Within HSE06, Na2NpHfN4 [P2/m] is found to have a calculated bandgap energy of 2.01 eV.

C6H8AgBrN2 [P2_1/c] was studied in r2SCAN+rVV10, where its overall nucleus-to-nucleus thickness of the 2D sheet equals 7.44 Å, its centre-to-centre layer separation in the crystal equals 6.18 Å and its nearest atom-pair distance across the interlayer gap equals 2.34 Å.

ZnBeO2 [I-42d] was studied in r2SCAN, where its u_rms of Zn along c at 298 K equals 0.080 Å, its Zn RMS displacement ⊥ c at 298 K equals 0.070 Å, its u_rms of Be along c at 298 K equals 0.073 Å, its Be RMS displacement ⊥ c at 298 K equals 0.070 Å, its u_rms of O along c at 298 K equals 0.070 Å and its O RMS displacement ⊥ c at 298 K equals 0.066 Å.

neodymium carbodiimide [C2/m] was studied in r2SCAN+rVV10, where its atomic volume equals 14.0 Å^3/atom.

Within r2SCAN+rVV10 with HSE06 band edges, a sodium interstitial (Na_i) in antifluorite sodium selenide (defect formation energy minimized over growth conditions) is found to have an energy of formation for net charge +1 with the electron chemical potential at the VBM of -2.22 eV and an energy of formation for net charge 0 with the electron chemical potential at the VBM of 0.73 eV.

Rb4Np3SbTe8 [R-3m] was studied in r2SCAN+rVV10, where its average Bader charge of Rb equals 0.78 e, its average Bader charge of Np equals 1.68 e, its average Bader charge of Sb equals 0.75 e and its average Bader charge of Te equals -1.11 e.

MgBiO3 [R-3] was studied in HISS, where its frequency of the lowest Γ-point optical mode (negative values denote imaginary frequencies) equals 101.7 cm-1.

BaCa2SeO6 [R-3] (-2% equibiaxial strain in (0001)) was studied in PBEsol (remark: without LO-TO splitting), where its highest optical phonon frequency at Γ equals 700 cm-1.

Within r2SCAN+D3(BJ), an antimony substitutional on sulfur (SbS) (site 5 of 8) in Sn3Pt2S8Se2 [P3m1] (1-in-24 replacement) is found to have a ΔE_sub of 0.94 eV.

Within the study of a defect (r2SCAN, against HSE06's band edges), magnesium in an interstitial position (Mg_i) in Ba2Si5N8 [Pmn2_1] is found to have a defect formation energy at mid-gap under the most favorable growth conditions of 3.58 eV.

K3Yb(PO4)2 [C2/m] was studied in r2SCAN, where its electron DOS mass mde equals 13 m_e, its conduction band effective density of states Nc at 300 K equals 1.1e+21 per cm³, its energy of the next same-spin conduction band above the lowest conduction band equals 4.60 eV, its separation between the spin-up and spin-down conduction band minima equals 4.60 eV, its mh* equals 6.4 m_e and its hole DOS mass mdh equals 3.4 m_e.

Within r2SCAN+rVV10, P63/mmc Tc(10-10) on C2/m Al2O3(100) is found to have a shortest interfacial contact distance of 2.30 Å and an interface dipole of 0.94 eV.

C14H16ClNO2 [P21] was studied in r2SCAN+rVV10, where its E_f equals -0.20 eV atom⁻¹.

Within r2SCAN, a (0001)-oriented Na2MgMn2P2F2 surface [P-3m1] is found to have an E_surf of 0.38 J/m^2.

A strontium-site vacancy (VSr) in ordered SrSe0.75S0.25 [P4/mmm] (Wyck. 1b, frac. coords. 0 0 0.5) was studied in r2SCAN+rVV10 with HSE06 band edges, where its charge-state transition level (-1/-2) referenced to the VBM equals 0.96 eV and its charge-state transition level (-1/-2) under the CBM equals 2.14 eV.

Within HSE12, BaBF5 [Pmn2_1] is found to have a calculated minimum direct band gap of 10.68 eV and a median optical transition energy E_med of 19.79 eV.

Within optB86b-vdW, 2H-tantalum diselenide is found to have an E_f of -0.81 eV atom⁻¹.

FrNpSe2 [P6_3/mmc] was studied in r2SCAN+rVV10 shifted to the HSE06 gap, where its ordinary refractive index at 589 nm equals 2.73 and its refractive index for 589 nm light polarised parallel to the c-axis equals 2.45.

Within r2SCAN, CaRh4Sb12 [Im-3] is found to have a zz component of the Ca electric-field-gradient tensor in its principal axis system of 0.00 ×10²¹ V/m², a zz component of the Rh electric-field-gradient tensor in its principal axis system of -0.96 ×10²¹ V/m², a (Vxx − Vyy)/Vzz at the Rh site of 0.00, a zz component of the Sb electric-field-gradient tensor in its principal axis system of -13.8 ×10²¹ V/m², a (Vxx − Vyy)/Vzz at the Sb site of 0.41 and a magnitude of CQ(Sb) of 182 MHz.

Within r2SCAN+rVV10 with HSE06 band edges, the F-43m CdSe(100)/P4_2/nmc HgI2(001) interface is found to have a valence band step from the substrate to the film of 0.991 eV and a conduction band step from the substrate to the film of 0.612 eV.

Within PBEsol, gamma-silicon nitride (shear strain of +5.4% between the [001] and [110] directions) is found to have a frequency of the lowest Γ-point optical mode (negative values denote imaginary frequencies) of 300.4 cm-1, a one-third of the trace of the high-frequency dielectric tensor of 5.344 and a long-wavelength index of refraction (isotropic average) of 2.312. Experimentally, unstrained Si3N4 (P63/m) has an electronic permittivity of 4. Experimentally, unstrained Si3N4 (amorphous, noncrystalline) has a refractive index of 1.998 (at 1240 nm).

In2AlNSb2 [I-4m2] was studied in HSE06 (remark: doubtful: the cell is unstable against strain in DFT), where its bulk modulus equals 66 GPa.

Within r2SCAN, Ba3Bi4O12 [Im-3m] is found to have a wavelength of the dip in R(λ) of 700 nm and a dip reflectance of 4 %.

Ca2Au3As4 [P4mm] was studied in HSE06 (remark: doubtful: it includes the strain energy of another functional's geometry), where its E_f equals -0.45 eV atom⁻¹.

CeMgPd5P2 [P4/mmm] was studied in r2SCAN, where its net magnetization equals 0.11 μ_B/atom.

CaScO(BO3) [Pnma] was studied in GW (G0W0@r2SCAN), where its calculated minimum direct band gap equals 7.44 eV, its QP renormalization factor Z_VBM equals 0.78 and its quasiparticle weight at the conduction band minimum equals 0.80.

Ti2AlN [P6_3/mmc] was studied in r2SCAN, where its 400–700 nm absorption cross section per volume of a sphere in water in the small-particle limit equals 13 μm²/μm³ and its 700–1350 nm absorption cross section per volume of a sphere in water in the small-particle limit equals 6.0 μm²/μm³.

Al2CrS4 [P-1] was studied in HSE06, where its calculated bandgap energy equals 2.11 eV.

Within r2SCAN, La2PdGe3 [Fmmm] is found to have an atomic volume of 23.3 Å^3/atom.

Within r2SCAN, Rb3Ga(IO3)6 [P-1] is found to have an I 5p electron count per atom (filled states) of 2.2, a centroid of the occupied I 5p PDOS (E_VBM = 0) of -5.20 eV, an O 2p electron count per atom (filled states) of 5.0 and a centroid of the occupied O 2p PDOS (E_VBM = 0) of -2.48 eV.

Sc4TeS2 [Cmcm] was studied in r2SCAN, where its 11 component of the elastic stiffness tensor in Voigt notation equals 150 GPa, its 12 component of the elastic stiffness tensor in Voigt notation equals 63.3 GPa, its 13 component of the elastic stiffness tensor in Voigt notation equals 60.8 GPa, its 22 component of the elastic stiffness tensor in Voigt notation equals 118 GPa, its 23 component of the elastic stiffness tensor in Voigt notation equals 76.3 GPa and its 33 component of the elastic stiffness tensor in Voigt notation equals 129 GPa.

Ca3Rh2Si4 [C2/m] was studied in r2SCAN, where its electronic DOS at the Fermi energy equals 0.40 per eV per atom.